First-principles data

Task: estimate the the RPA on the volume (on r2SCAN's orbitals) result for CsLiSO3·2H2O in Cm.
Answer: RPA equilibrium volume 12.62 Å³/atom
As measured, it has a volume of 12.84 Å³/atom (diffraction).